First-principles data

Compound	Symmetry	Case	Method	Remark	Result
monoclinic Sr2N2Cl	C2/c, no. 15	(001)-plane biaxial strain: -3%	r2SCAN	-	atomic volume 19.1 Å³ per atom
tetragonal TaCr2	I4_1/amd, no. 141	-	LDA	-	D(E) averaged from about 0.4 eV below to about 0.4 eV above EF 1.097 states/eV per atom
triclinic La2Si2O7	P1, no. 1	Al-on-Si substitution, 1a site (0.58, 0.44, 0.36), most favorable growth conditions for the defect	r2SCAN with HSE06 band edges	-	formation energy ΔEf with the Fermi level at the center of the bandgap -0.26 eV
Cs4Mg3Cl10	I4/mmm	-	a hybrid's calculation of manganese's light (HSE06 ΔSCF on r2SCAN+U's structure, scaled to measurement)	-	Mn²⁺ photoluminescence (PL) energy 2.22 eV
Ba3PtO4	I4/mmm	-	PBEsol	doubtful	direction-averaged hole mass mh (harmonic mean) 2.621 m₀
rhombohedral Tb7FeI12	R-3, no. 148	-	r2SCAN+rVV10	4f levels left out; 4f moments left out	bandgap pressure coefficient αP -107 meV/GPa; calculated slope of Eg versus the natural logarithm of volume 2.33 eV; volume scaling exponent of the magnetic moment 0.70; bulk modulus −V(∂P/∂V) 21.8 GPa
La2RhIr3	R-3m	-	r2SCAN	-	elastic stiffness constant C11 272 GPa; elastic stiffness constant C12 143 GPa; elastic stiffness constant C13 123 GPa; elastic stiffness constant C33 266 GPa; elastic stiffness constant C44 56.0 GPa; elastic stiffness constant C14 13.9 GPa
triclinic Na2BiCuF8	P-1, no. 2	-	r2SCAN	-	NN Cu–F separation 1.75 Å; NN Bi–F separation 2.23 Å; NN Na–F separation 2.28 Å